DFT results

DFT-r2SCAN run on BaPb2Ag3O6 (space group No. 12) finished: theoretical bandgap = 0.00 eV
HSE06+D3(BJ) run on carbon diselenide (space group No. 60), P = 6 GPa finished: theoretical bandgap = 1.46 eV
DFT-r2SCAN run on cadmium orthovanadate (space group No. 14) finished: theoretical bandgap = 3.24 eV
DFT-HSE06 run on Rb2SrZn2S4 (space group No. 12) finished: theoretical bandgap = 3.29 eV
DFT-HSE06 run on GaAl4N2P3 (space group No. 119), biaxial ε∥ = +0.8%, (001) plane finished: theoretical bandgap = 0.68 eV
TASK run on Ga2Al4P3As3 (space group No. 25) finished: theoretical bandgap = 2.23 eV
r²SCAN+D3(BJ) run on 4H-gallium(II) selenide finished: theoretical bandgap = 1.43 eV; vs expt.: GaSe (P63mc): band gap = 3.5 eV (film, 1 layer, 77 K, scanning tunnelling spectroscopy)
DFT-HSE06 run on La4Te2S3 (space group No. 64) finished: theoretical bandgap = 0.00 eV
DD-RSH-CAM run on 2H-silicon carbide (space group No. 186) finished: theoretical bandgap = 3.45 eV; vs expt.: band gap = 3.2 eV (2H)
DFT (LDA) run on In2B3AsBi4 (space group No. 160) finished: theoretical bandgap = 0.00 eV
an optimally tuned hybrid with spin-orbit coupling run on CsAgHfSe3 (space group Cmcm) finished: theoretical bandgap = 1.45 eV
DFT-HSE06 run on Mg2AgO6Cl (space group R3) finished: theoretical bandgap = 0.00 eV
DFT-HSE06 run on NaPr2RuO6 (space group No. 14) (remark: 4f levels left out) finished: theoretical bandgap = 2.77 eV
DFT (LDA) run on In3PtAu2 (space group No. 123), at the lattice parameters of Mg3PtAu2 finished: theoretical bandgap = 0.00 eV
DFT-PBEsol run on Cr2Ir2CoNi (space group P-1), 2 + 2 superlattice finished: theoretical bandgap = 0.00 eV
DFT-HSE06 run on Hf(BH4)4 (space group P-43m) finished: theoretical bandgap = 6.74 eV
vdW-DF-C09 run on CaMgAu2, (10-10) film, thickness ≈ 9 Å, indices referred to the ordered cell, Zn substituted for the outermost Au finished: theoretical bandgap = 0.00 eV
DFT-HSE06 run on Sr6Ir5O15 (space group R32) finished: theoretical bandgap = 1.39 eV
DFT-r2SCAN run on C3Si7 (space group No. 119) finished: theoretical bandgap = 0.00 eV
DFT-HSE06 run on Eu4AsSe3 (space group No. 139) finished: theoretical bandgap = 0.00 eV
G0W0 with spin-orbit coupling run on CaCd2As2 (space group No. 164) finished: theoretical bandgap = 1.00 eV
DFT-HSE06 run on Nb2Te2S (space group No. 11) finished: theoretical bandgap = 0.00 eV
TASK run on ordered MgSe0.25Te0.75 (space group No. 160), under biaxial strain of -2.4% in the (0001) plane, other dimensions fixed finished: theoretical bandgap = 3.98 eV
an optimally tuned hybrid with spin-orbit coupling run on RbLa2Ti2NbO10 (space group No. 99) finished: theoretical bandgap = 4.03 eV